Within r2SCAN, quasi-harmonic to first order, at constant pressure, Ti2AlB2 (space group P-6m2, No. 187) is found to have a heat capacity at constant pressure at room temperature (r2SCAN) of 90.0 J/(mol K).
Within PET-OMAD-S (machine-learned potential), LiBaAs (space group P63/mmc, No. 194) is found to have a lowest optical phonon frequency at Γ (imaginary shown as negative) of 61.91 1/cm, a mean linear expansion coefficient α at room temperature of 15.74 ppm/°C, a linear thermal expansion coefficient perpendicular to the c axis at room temperature of 19.87 ppm/°C, a linear thermal expansion coefficient parallel to the c axis at room temperature of 7.485 ppm/°C, a Grüneisen γ(300 K) of 1.141 and a molar heat capacity at constant pressure and 300 K of 70.92 J/(mol K).
Within PBEsol, harmonic, at constant volume, PON (space group I-4m2) is found to have a constant-volume heat capacity at 298 K (PBEsol, harmonic approximation) of 42.3 J/(mol K).
YCu3Al4O12 (space group Im-3) was studied in r2SCAN, harmonic, at constant volume, where its harmonic phonon specific heat C_ph at 298 K using the r2SCAN functional equals 342 J/(mol K).
K4HgP2 (space group R-3m, No. 166) was studied in PET-OMAD-S (machine-learned potential), where its lowest optical phonon frequency at Γ (imaginary shown as negative) equals 48.93 1/cm, its mean linear expansion coefficient α at room temperature equals 30.77 ppm/°C, its linear thermal expansion coefficient perpendicular to the c axis at room temperature equals 41.97 ppm/°C, its linear thermal expansion coefficient parallel to the c axis at room temperature equals 8.386 ppm/°C, its Grüneisen γ(300 K) equals 1.383 and its molar heat capacity at constant pressure and 300 K equals 174.86 J/(mol K).
Nd2BiN (space group P4/nmm, No. 129) was studied in PBEsol, quasi-harmonic to first order, at constant pressure, where its C_p at room temperature (PBEsol) equals 93.2 J/(mol K).
Within r2SCAN+rVV10, harmonic, at constant volume, Cs2Sr2BiAs (space group P4mm, No. 99) is found to have a harmonic phonon specific heat C_ph at 298 K using the r2SCAN functional of 147.6 J/(mol K).
Within PBEsol, harmonic, at constant volume, Tb2AgZn (space group P4/mmm, No. 123) is found to have a constant-volume heat capacity at 298 K (PBEsol, harmonic approximation) of 98.0 J/(mol K).
Within DFT-PBEsol, InGaP2 (space group P3m1, No. 156) is found to have an entropy at 298.15 K of 119.08 J/(mol K).
LT-TiPtGe (at 12 GPa) was studied in DFT-PBEsol, where its lowest optical phonon frequency at Γ (imaginary shown as negative) equals 224.4 1/cm, its mean linear expansion coefficient α at room temperature equals 5.069 ppm/°C, its Grüneisen γ(300 K) equals 1.456, its molar heat capacity at constant pressure and 300 K equals 68.49 J/(mol K) and its entropy at 298.15 K equals 84.60 J/(mol K).
Within a learned potential, harmonic, at constant volume, on a structure that the potential relaxed and DFT didn't, NaTlS2O6 (space group R3m, No. 160) is found to have a harmonic heat capacity at 298 K by a learned potential of 174 J/(mol K).
SrSc2ThO6 (space group Pmc21, No. 26) was studied in PET-MAD corrected by r2SCAN, by thermodynamic integration, where its melting point equals 1982 K, its ΔH_fus (DFT-corrected potential) equals 202 kJ/mol and its ΔV_fus/V (interatomic potential with DFT correction) equals 14.0 %.
Within PET-OMAD-S (machine-learned potential), rock-salt PbSe (space group Fm-3m) (at 6 GPa) is found to have a mean linear expansion coefficient α at room temperature of 12.24 ppm/°C, a Grüneisen γ(300 K) of 1.786, a molar heat capacity at constant pressure and 300 K of 49.82 J/(mol K) and an entropy at 298.15 K of 95.12 J/(mol K). As measured, PbSe (Fm-3m) at ambient pressure has a linear thermal expansion coefficient of 19.4 10⁻⁶/K (298 K), a Grüneisen parameter of 2 (powder, 298 K, thermodynamic), a heat capacity of 50.2 J/(mol K) (298.15 K, evaluated compilation) and a standard entropy of 102.5 J/(mol K) (298 K).
zincblende magnesium monosulfide (MgS) was studied in PET-OMAD-S (machine-learned potential), where its mean linear expansion coefficient α at room temperature equals 5.173 ppm/°C, its Grüneisen γ(300 K) equals 0.535, its molar heat capacity at constant pressure and 300 K equals 44.10 J/(mol K) and its entropy at 298.15 K equals 52.50 J/(mol K). In experiments on MgS (Fm-3m), the heat capacity is 45.6 J/(mol K) (298 K) and the standard entropy is 50.33 J/(mol K) (298.15 K). In experiments on MgS (cubic, Fm-3m), the linear thermal expansion coefficient is 14.6 10⁻⁶/K.
Li11Sr2N5 (space group Cmmm, No. 65) was studied in PBEsol, quasi-harmonic to first order, at constant pressure, with the electrons' part, if any, where its C_p at room temperature (PBEsol) equals 347 J/(mol K).
zinc-blende beryllium selenide (BeSe) was studied in PBEsol, harmonic, where its upper bound over lower bound of the lowest phononic bandgap from DFT-PBEsol (taken as 1 without a gap) equals 2.12, its phonon zero-point energy (ZPE) with the PBEsol functional equals 61.1 meV per atom and its S_vib (298 K, PBEsol) equals 43.4 J/(mol K).
Within DFT-PBEsol, AgCuAl (space group P3m1) is found to have a lowest optical phonon frequency at Γ (imaginary shown as negative) of 83.28 1/cm, a mean linear expansion coefficient α at room temperature of 17.79 ppm/°C, a linear thermal expansion coefficient perpendicular to the c axis at room temperature of 19.82 ppm/°C, a linear thermal expansion coefficient parallel to the c axis at room temperature of 13.71 ppm/°C, a Grüneisen γ(300 K) of 2.371 and a molar heat capacity at constant pressure and 300 K of 73.83 J/(mol K).
Within r2SCAN+rVV10, harmonic, at constant volume, Zn2(NH2)F3 (space group Cm, No. 8) is found to have a harmonic phonon specific heat C_ph at 298 K using the r2SCAN functional of 137.6 J/(mol K).
delafossite silver nickel oxide (AgNiO2) (space group R-3m, No. 166) (double counting: following, kelvin: 600) was studied in PBEsol+DMFT at 600 K, where its magnetic-ion PDOS normalized to the total DOS at the poorer DMFT gap edge (0 when the gap is absent or determined by a wide band) equals 0.0 % and its electronic heat capacity coefficient by DMFT equals 32.0 mJ/(mol K²).
rock-salt lanthanum monoxide (LaO) was studied in PBEsol, quasi-harmonic to first order, at constant pressure, with the electrons' part, if any, where its C_p at room temperature (PBEsol) equals 46.4 J/(mol K).
Within PBEsol, quasi-harmonic to first order, at constant pressure, rock-salt lanthanum monoantimonide (LaSb) is found to have a C_p at room temperature (PBEsol) of 49.6 J/(mol K).
Within PBEsol, harmonic, half-Heusler ScPtSb (space group F-43m, No. 216) (element: Sb) is found to have an upper bound over lower bound of the lowest phononic bandgap from DFT-PBEsol (taken as 1 without a gap) of 1.32, a phonon zero-point energy (ZPE) with the PBEsol functional of 29.8 meV per atom, a S_vib (298 K, PBEsol) of 103.5 J/(mol K), an average Sb vibrational frequency (PBEsol) of 146 1/cm, a PBEsol average force constant of antimony of 165 N/m and a one-dimensional root mean square displacement of antimony atoms at 0 K (PBEsol) of 0.0328 angstrom.
Within DFT-PBEsol, Ru3Ni (space group P-6m2, No. 187) is found to have a lowest optical phonon frequency at Γ (imaginary shown as negative) of 131.1 1/cm, a mean linear expansion coefficient α at room temperature of 6.753 ppm/°C, a linear thermal expansion coefficient perpendicular to the c axis at room temperature of 6.380 ppm/°C, a linear thermal expansion coefficient parallel to the c axis at room temperature of 7.500 ppm/°C, a Grüneisen γ(300 K) of 2.015 and a molar heat capacity at constant pressure and 300 K of 95.88 J/(mol K).
Within PET-OMAD-S (machine-learned potential), lutetium orthoarsenate (LuAsO4) (space group I41/amd, No. 141) is found to have a lowest optical phonon frequency at Γ (imaginary shown as negative) of 96.24 1/cm, a mean linear expansion coefficient α at room temperature of -1.227 ppm/°C, a Grüneisen γ(300 K) of -0.174, a molar heat capacity at constant pressure and 300 K of 114.90 J/(mol K) and an entropy at 298.15 K of 133.26 J/(mol K).